Q: What does r²SCAN with spin-orbit coupling give for monoclinic RbKBi2O4 (C2, no. 5)?
A: The overall share of the conduction edge's spins on one axis in r2SCAN is 84 % and the valley splitting of the valence edge in r2SCAN is 0.000 meV.

Task: estimate the HSE06@PBE result for cubic BAs (-1.5% strain applied along the [110] axis).
Answer: calculated band gap 1.66 eV
In experiments on unstrained BAs (zincblende, F-43m), the band gap is 1.83 eV (single crystal, UV-Vis transmission).

Task: estimate the r2SCAN result for rhombohedral CuNi4O8 (R-3m, no. 166).
Answer: energy of formation -0.93 eV/atom

Q: What does r2SCAN give for SrCd2Br6 (Pbcn)?
A: The holes' distance to the next band at their edge is 0.01 eV, the electrons' least distance to the next band, among the states near their edge is 0.33 eV, the holes' least distance to the next band, among the states near their edge is 0.00 eV, the distance from the electrons' edge to the other spin's is 0.00 eV and the distance from the holes' edge to the other spin's is 0.00 eV.